DFT results

r²SCAN run on monoclinic Rh-Pt-Zn compound Rh₂PtZn (C2/m) finished: volume = 14.0 Å³ per atom
r²SCAN run on tetragonal scandium indium silicide (Sc₅InSi₂) (I4/mcm) finished: volume = 21.1 Å³ per atom
rev-vdW-DF2 run on orthorhombic Ba₃Dy₂P₄S₁₆ (Pbcn) finished: volume = 24.5 Å³ per atom [measured: volume = 24.72 Å³/atom (293 K, diffraction)]
GGA-PBEsol run on hexagonal CaLaPt₂Ni₆B₂ (P6/mmm), -1% biaxial strain in the (0001) plane finished: volume = 13.1 Å³ per atom
r²SCAN+rVV10 run on rhombohedral barium gallium iodide (BaGa₂I₆) (R3) finished: volume = 43.4 Å³ per atom
PET-OMat-S (machine-learned potential) run on tetragonal Hf-Ru-Cu compound HfRu₂Cu (P4/mmm), at 12 GPa finished: volume = 14.1 Å³ per atom
vdW-DF3-opt2 run on NaAgMgSnS4 (I-4) finished: volume = 24.7 Å³ per atom
vdW-DF-cx run on orthorhombic potassium silver oxide (K₃AgO₂) (Ibam) finished: volume = 20.4 Å³ per atom [measured: K3AgO2 (P212121): volume = 21.24 Å³/atom (diffraction)]